Simulation summary

r2SCAN + spin-orbit coupling run on NaTlGeF6 in P312 finished: valence-band spin splitting = 2 meV, spin-splitting energy ΔE (CB) = 11 meV, conduction-band spin-splitting coefficient α = 0.20 eV Å
WC run on cubic aluminium arsenide finished: calculated band gap E_g = 1.34 eV [experiment: band gap = 2.16 eV]
r2SCAN run on Ba8Bi4O17 in P1 finished: stiffness coefficient c24 = 2.7 GPa, stiffness coefficient c25 = 8.4 GPa, stiffness coefficient c26 = 0.3 GPa, stiffness coefficient c34 = 0.2 GPa, stiffness coefficient c35 = -3.9 GPa, stiffness coefficient c36 = -0.6 GPa
r2SCAN run on hexagonal C40 titanium disilicide finished: second-largest principal plasma energy ħω_p as a fraction of the largest = 1, planar-surface α_s = 46 %, luminous transmittance in daylight (10 nm film) = 29 %, localized surface plasmon resonance quality factor −ε_1/ε_2 at 300 nm = 0.00, reflectivity at 300 nm = 49 %, reflectance contrast between polarisations at 300 nm = 9 points
r2SCAN run on LaAgAu2 in Fm-3m finished: per-atom electron population of the occupied Au(5d) states = 9.6, band center ε_5d − E_F of occupied Au states = -4.64 eV
r2SCAN run on Ba3Ti2O7 in I4/mmm, (100) surface, terminated by Ba3Ti2O7 over Ba3Ti2O7, from the bulk band edges finished: surface ionisation energy = 4.62 eV
r2SCAN run on AgCu5 in R32 finished: calculated band gap E_g = 0.00 eV
r2SCAN+rVV10 run on RbCuMgSe2 in Cmme finished: B_0 = 25 GPa
r2SCAN+rVV10 run on PbMgIn4Al4F30 in P-1 finished: heat of formation = -3.25 eV per atom
r2SCAN + spin-orbit coupling run on Mg3WN3 in Cmcm, hole-type charge carriers (remark: The undoped crystal's own electrons and holes change the coefficient by 10 μV/K or more up to 10²⁰ per cm³ at 300 K, up to 10²⁰ at 600 K and up to 10²¹ at 900 K, and the second set's often at heavier doping and lower temperature too. Those values, of which some even have their sign reversed, hang on the overlap, and on giving electrons and holes the same relaxation time. r2SCAN can close a real gap) finished: 900 K Seebeck coefficient when doped to 1e+18 carriers per cubic centimeter = -5 μV K⁻¹, 900 K Seebeck coefficient when doped to 1e+19 carriers per cubic centimeter = -5 μV K⁻¹, 900 K Seebeck coefficient when doped to 1e+20 carriers per cubic centimeter = -4 μV K⁻¹, 900 K Seebeck coefficient when doped to 1e+21 carriers per cubic centimeter = -14 μV K⁻¹
r2SCAN+rVV10 run on KAuH2Cl8 in P-1 finished: calculated lowest direct bandgap including spin-orbit interaction = 1.89 eV
r2SCAN run on Cu3HfSe4 in P-43m finished: heat of formation = -0.63 eV per atom